galena (lead(II) sulfide) (No. 225) / DFT (PBE) / bulk modulus 52 GPa; vs measured: bulk modulus = 52 GPa
zinc silicon nitride (ZnSiN<sub>2</sub>) (No. 156) / PET-OMAD-S+D3(BJ) (machine-learned potential) / bulk modulus 191 GPa
Sc<sub>2</sub>CF<sub>2</sub> (No. 164) / r2SCAN meta-GGA / bulk modulus 70 GPa
W14TaMo (I-42m) / EAM (force field) / bulk modulus 264 GPa
Ti<sub>2</sub>NbCN<sub>2</sub> (No. 139) / PET-MAD-S 1.6 (machine-learned potential) / bulk modulus 261 GPa
rock-salt sodium fluoride (No. 225) / DFT (PBE) / bulk modulus 45 GPa; vs measured: bulk modulus = 51.4 GPa (4.2 K)
ordered Mg<sub>0.5</sub>Zn<sub>0.5</sub>S<sub>0.5</sub>Se<sub>0.5</sub> (No. 25), biaxially strained by +0.8% in the (010) plane / DFT (PBEsol) / bulk modulus 59 GPa
molybdenum phosphide (MoP) (No. 187) / PET-OMAD-S (machine-learned potential) / bulk modulus 218 GPa; vs measured: bulk modulus = 213 GPa (WC-type hexagonal, powder, 300 K, high-pressure synchrotron XRD)
rock-salt strontium telluride, biaxially strained by +1.2% in the (111) plane / DFT (PBEsol) / bulk modulus 34 GPa; vs measured: unstrained SrTe (Fm-3m): bulk modulus = 39.5 GPa (powder)
TiMoN (No. 156) / r2SCAN meta-GGA / bulk modulus 247 GPa
AuAgIn (No. 216) / DFT (PBEsol) / bulk modulus 89 GPa
B2 ruthenium aluminide / DFT-LDA / bulk modulus 234 GPa; vs measured: bulk modulus = 208 GPa
wurtzite beryllium oxide, biaxially strained by -0.5% in the (0001) plane / DFT (PBEsol) / bulk modulus 226 GPa; vs measured: unstrained BeO (P63mc): bulk modulus = 220 GPa
GaBAs2 (P-4m2) / DFT (PBEsol) / bulk modulus 97 GPa
ordered Hg<sub>0.5</sub>Cd<sub>0.5</sub>S (No. 122) / r²SCAN+rVV10 / bulk modulus 62 GPa
cubic cadmium fluoride, under 10 GPa / PET-OMAD-S (machine-learned potential) / bulk modulus 157 GPa; vs measured: CdF2 (Fm-3m) at ambient pressure: bulk modulus = 106 GPa